Simulation summary

DFT-HSE06 predicts that orthorhombic Sc2GeO5 [Pnnm] has a magnetic moment of 0.00 μB/atom.
HISS gives a monoclinic Gd2Si2O7(010) slab [P21/c] (thickness t = 5.5 Å) a magnetic moment of 1.27 μB/atom.
r2SCAN+U+rVV10 gives CsTlMoCl6 [P312] a magnetic moment of 0.00 μB/atom.
DFT-r2SCAN predicts that tetragonal Fe5Pt4Ni intermetallic [P4/mmm] (under uniaxial strain of +1.5% in the [001] direction, other dimensions fixed) has a magnetic moment of 1.78 μB/atom.
DFT-r2SCAN predicts that tetragonal TiMoRe2 intermetallic [I4/mmm] has a magnetic moment of 0.00 μB/atom.
DFT-r2SCAN gives YbAlO3 [Pnma] a magnetic moment of 0.20 μB/atom. As measured, it has a saturation moment per atom of 0.76 μB (2 K, angle-dependent magnetisation at 5 T).
DFT-r2SCAN predicts that rhombohedral zinc tantalum nitride ZnTaN2 [R-3m] has a magnetic moment of 0.00 μB/atom.
DFT-HSE06 gives cubic MnRh2Ga intermetallic [Fm-3m] a magnetic moment of 1.19 μB/atom.
r2SCAN+rVV10 gives tetragonal yttrium cadmium sulfide Y2CdS4 [I-4m2] a magnetic moment of 0.00 μB/atom.
r2SCAN+rVV10 predicts that monoclinic yttrium ruthenium oxide Y2RuO6 [P2/c] has a magnetic moment of 0.00 μB/atom.
r2SCAN+rVV10 gives tetragonal C12H12Ag2CoN8 [P-421c] a magnetic moment of 0.09 μB/atom.
DFT-r2SCAN gives trigonal NbMoSi4C6 [P3m1] a magnetic moment of 0.05 μB/atom.
r2SCAN+rVV10 gives NiCrTe4 [P2/m] a magnetic moment of 0.00 μB/atom.
DFT-r2SCAN gives rhombohedral magnesium scandium molybdenum oxide MgSc2MoO6 [R3] a magnetic moment of 0.00 μB/atom.
r2SCAN+U gives rhombohedral zinc manganese titanium oxide ZnMnTi2O6 [R3] a magnetic moment of 0.00 μB/atom.
PBEsol+SOC predicts that tetragonal Pd3NiZn2 intermetallic [P4/mmm] has a magnetic moment of 0.09 μB/atom.